DFT results

When C₁₂H₈CuN₈NiO₄ (C2/c, No. 15) is calculated with r²SCAN+rVV10, the net spin moment is 0.09 μB/atom.

When Mn₂SbBi (R-3m, No. 166) (at the lattice parameters of Sc₂SbBi) is calculated with PBEsol, the net spin moment is 2.00 μB/atom.

When YbNaFr₂At₆ (Fm-3m, No. 225) is calculated with r²SCAN+rVV10, the net spin moment is 0.09 μB/atom.

When BaNa₄Ge₂Si₁₀B₂O₃₀ (P-1, No. 2) is calculated with r²SCAN, the net spin moment is 0.00 μB/atom.

We ran r²SCAN+rVV10 on alpha-PbO2-type GeO₂ and found that its net spin moment is 0.00 μB/atom.

When GaFe₆Ge (P-6m2, No. 187) is calculated with r²SCAN, the net spin moment is 1.89 μB/atom.

We ran r²SCAN on Fe3Pt2 (P-3m1) (on the lattice of Fe3Ni2) and found that its net spin moment is 1.96 μB/atom.

We ran r²SCAN+rVV10 on SnCeCsSe₃ (P2₁/m, No. 11) and found that its net spin moment is 0.17 μB/atom.

We ran r²SCAN on Zr₄C₂Se (R-3m, No. 166) and found that its net spin moment is 0.04 μB/atom.

We ran r²SCAN on Ce3Pu2O9 (I-4m2) and found that its net spin moment is 0.71 μB/atom.

When Au₃Mn (P4/mmm, No. 123) is calculated with r²SCAN, the net spin moment is 0.00 μB/atom.

We ran PBEsol+SOC on rhombohedral NiLa2MnO6 (R-3) and found that its net spin moment is 0.50 μB/atom. As measured, NiLa2MnO6 (B-site ordered monoclinic double perovskite, P21/c) has a saturation moment per atom of 0.425 μB (ceramic, 10 K, SQUID-VSM magnetometry).

When CeRb₆Cl₈ (Fm-3m, No. 225) is calculated with r²SCAN+U, the net spin moment is 0.11 μB/atom.

When Ti53AgC27N27 (P1) is calculated with r²SCAN, the net spin moment is 0.00 μB/atom.

When InAsO4 (Cmcm) is calculated with HSE06, the net spin moment is 0.00 μB/atom.

We ran r²SCAN+U on β′-MoO₃ and found that its net spin moment is 0.00 μB/atom.

We ran r²SCAN on CuMn₂Ti₃ (P4/mmm, No. 123) and found that its net spin moment is 0.30 μB/atom.

We ran OFR2 on Ti2AlN (P63/mmc) and found that its net spin moment is 0.00 μB/atom.

We ran r²SCAN on Pu₂ThCa₃N₆ (C2/m, No. 12) and found that its net spin moment is 0.67 μB/atom.

We ran r²SCAN on GaRu₃Y₂ (P6₃/mmc, No. 194) and found that its net spin moment is 0.36 μB/atom.

When Cu3PdBr8 (C2/m) is calculated with r²SCAN+rVV10, the net spin moment is 0.00 μB/atom.

We ran r²SCAN on CuLiGe (P4/nmm, No. 129) and found that its net spin moment is 0.00 μB/atom.

We ran r²SCAN on Yb2Ni7 (R-3m) and found that its net spin moment is 0.36 μB/atom.

When DyYV2O8 (I-4m2) is calculated with PBEsol, the net spin moment is 0.42 μB/atom.